DFT results

Q: What does r2SCAN give for Na2PdO3 in C2/m (absolute temperature 600 K)?
A: The median speed of the phonons responsible for heat conduction along the easiest heat-flow direction is 2.7 km s⁻¹ and the median heat-carrier lifetime in the most thermally conductive direction is 3.7 ps.

Task: estimate the r2SCAN+rVV10 result for Ba2IrBiN in P4/mmm.
Answer: d_NN(Ir–N) 1.86 angstrom, d_NN(Ba–N) 3.06 angstrom and d_NN(Ba–Bi) 3.58 angstrom

Q: What does MVS give for a (110)-oriented Ca5RhPd4 surface in P4/mmm (7.4 Å slab)?
A: The work function φ is 3.3 eV.

Task: estimate the r2SCAN shifted to the HSE06 gap+SOC result for BaMgBiI in R-3m.
Answer: computed onset–gap separation (E_onset − E_gap) 0.31 eV, photon energy at which the direct absorption coefficient reaches 10 μm⁻¹ 2.17 eV, direct-transition absorption coefficient α(589 nm) 8.6 per μm and η_max of an ideal 0.5 μm thick solar cell (direct transitions only) 24.3 %

Q: What does r2SCAN give for V4Mo in R-3m?
A: The atomic volume is 14 Å³/atom.

Task: estimate the B3LYP result for C15 ScNi2.
Answer: formation enthalpy -0.5 eV atom⁻¹
Experimentally, it has a formation enthalpy of -0.4457 eV/atom (powder, direct synthesis calorimetry).

Task: estimate the r2SCAN+rVV10 result for La6PtAs2S3 in C2/m.
Answer: ρ × λ (worst axis) 51.7 ×10⁻¹⁶ Ω m² and spin polarization of the current 3 %

Task: estimate the r2SCAN with HSE06 band edges result for a Se-site vacancy in olivine-type Mg2GeSe4 (8d: 0.17, 0.52, 0.25) (remark: further charges may be stable).
Answer: transition level ε(+2/+1) measured from the VBM 0.71 eV, transition level ε(+2/+1) measured down from the CBM 1.72 eV, transition level ε(+1/0) measured from the VBM 0.77 eV and transition level ε(+1/0) measured down from the CBM 1.66 eV

Q: What does r2SCAN give for Ag2HgSiO4 in Fmm2?
A: The mean Bader effective charge Q_B of Ag is 0.64 e, the mean Bader effective charge Q_B of Hg is 1.04 e, the mean Bader effective charge Q_B of Si is 3.29 e and the mean Bader effective charge Q_B of O is -1.41 e.

Task: estimate the r2SCAN result for amorphous Fe59Co23B12Al6 (remark: a learned potential made the glass).
Answer: mass density 7.41 g cm⁻³

Q: What does r2SCAN give for Ta3Nb3B4 in Amm2 (remark: metallic, and in good metals electrons carry most of the heat)?
A: The B/G is 1.38, the P-wave velocity V_P is 6.69 km s⁻¹, the transverse sound velocity is 4.07 km s⁻¹, the mean sound speed is 4.49 km s⁻¹, the T_Debye is 575 K and the κ_ph,min is 1.5 W/mK.

Task: estimate the r2SCAN result for Sc4Mo2Ge3C3 in C2/c.
Answer: g(E_F) 0.25 per eV per atom